First-principles data

IrCu5 (#123) by BEEF-vdW → formation energy 0.1 eV per atom
La3Ni2Rh2Ge4 (#71) by r2SCAN → electrons per atom (filled shells, La 5d) 2.1, band centre from the Fermi level (filled shells, La 5d) -2.47 eV, electrons per atom (filled shells, La 4f) 0.2, band centre from the Fermi level (filled shells, La 4f) -1.65 eV, electrons per atom (filled shells, Rh 4d) 8.3, band centre from the Fermi level (filled shells, Rh 4d) -2.89 eV
Co(OH)2 (C2/m) by HSE06 → calculated band gap 4.1 eV
Mo4Rh3Pt2 (#12) by r2SCAN → nearest neighbours (Mo–Rh) 2.69 Å, nearest neighbours (Rh–Pt) 2.70 Å
Rb2Mg2SeS2 (#12) by r²SCAN+rVV10 → quadrupole coupling size (S) 3.26 MHz, highest NQR line (S) 1.80 MHz
Pb2SiGe2C (#156) by LDA → bulk modulus 69 GPa
Lu2WMo (P4mm) by HSE06 → density of states within about 0.2 eV of the Fermi level 0.526 states/eV per atom, mean Fermi velocity 4.747 10⁵ m/s
Co8Rh2Pt (C2/m) by r2SCAN → mean Bader basin volume (Co) 10.6 Å³, mean Bader basin volume (Rh) 15.0 Å³, mean Bader basin volume (Pt) 17.5 Å³
OsAs2(010)/ZnO(10-10) heterojunction by r²SCAN+rVV10 with HSE06 band edges → valence offset (film less substrate) 1.50 eV, conduction offset (film less substrate) 0.236 eV
rhombohedral WS2, +3% [1-100]/[11-20] shear strain by rev-vdW-DF2 → lowest optical phonon at the zone centre (negative if imaginary) 288.3 cm⁻¹, mean lattice thermal conductivity at 300 K 120.2 W/(m K), lattice thermal conductivity across the c axis at 300 K 178.7 W/(m K), mean lattice thermal conductivity at 300 K with a single isotope of each element 160.5 W/(m K) [experimental value: unstrained WS2 (P63/mmc): thermal conductivity = 53 W/(m K) (bilayer), thermal conductivity = 124 W/(m K) (in the basal plane, 295 K)]
amorphous Ni44Ti27Al19P10 alloy by r2SCAN (remark: a learned potential made the glass; some cells are partly ordered) → Kubo-Greenwood resistivity at 300 K 200 μΩ cm
Cmcm Al2TiO5(010) on F-43m GaSb(110) by r²SCAN+rVV10 → work of separation 0.44 J/m², shortest distance across 1.95 Å, interface dipole 0.40 eV
cubic GeTe(100) with a SiC2N4(100) overlayer by r²SCAN+rVV10 → shortest distance across 1.93 Å
AgInBr4 (#82), at p = 3 GPa by PBEsol+D3(BJ) (remark: doubtful: it relaxed to a cell whose proportions differ from the given one's by over 8%) → calculated band gap 1.5 eV
LaRh3B (#221) by r2SCAN → bulk modulus 176 GPa
Cs8I3Br5 (#166) by r²SCAN+rVV10 → mean electron effective mass 0.38 electron masses